Simulation summary

1. O6 Sc2 Sn1 Sr1 in R3, No. 146, constrained to the Sc₂CaSnO₆ lattice: MGGAC theoretical minimum direct energy gap 4.568 eV
2. Ca3GeO in Imma, +2.25% uniaxial strain along [010]: r2SCAN50 theoretical minimum direct energy gap 2.314 eV; vs measured: unstrained Ca3GeO (Imma): band gap 0.8 eV (powder, diffuse reflectance)
3. SrGeF in R-3m, +2.25% shear strain between [1-100] and [11-20]: HSE06 theoretical minimum direct energy gap 1.097 eV, strain energy 1.236 meV/atom, shearing stress (τ) 0.840 GPa
4. As3 Ga3 In2 P2 in Imm2, No. 44: v2-sregTM theoretical minimum direct energy gap 0.627 eV
5. Ba2Sc2O5 in P4/mmm, at 9 GPa: DD-PBE0 theoretical minimum direct energy gap 3.659 eV
6. KNbO3 in Amm2: DD-r2SCANH theoretical minimum direct energy gap 5.043 eV
7. Al1 Au4 Ga3 O8 in P1, No. 1: HSE06 theoretical minimum direct energy gap 1.047 eV
8. O2 Te1 in C2/c, No. 15, shear strain of +1.5% between the [100] and [010] directions: DD-r2SCANH theoretical minimum direct energy gap 5.591 eV; vs measured: unstrained O2 Te1 (alpha-O2 Te1 (paratellurite), P41212): smallest direct gap 3.79 eV (powder, diffuse reflectance spectroscopy)
9. O4 Pb2 Zr1 in I4/mmm, No. 139: HSE06 theoretical minimum direct energy gap 2.842 eV
10. ordered In₀.₅Ga₀.₅At₃ in C2, No. 5: HSE06+D3(BJ) theoretical minimum direct energy gap 1.397 eV
11. anatase (TiO₂), shear strain of +3% between the [001] and [100] directions: HSE06 theoretical minimum direct energy gap 3.967 eV; vs measured: unstrained TiO2 (anatase, I41/amd): smallest direct gap 3.5 eV
12. Be1 Se5 Zn4 in I4̄, No. 82: HSE06 theoretical minimum direct energy gap 2.822 eV, hole effective mass (harmonic mean over directions) 0.316 m_0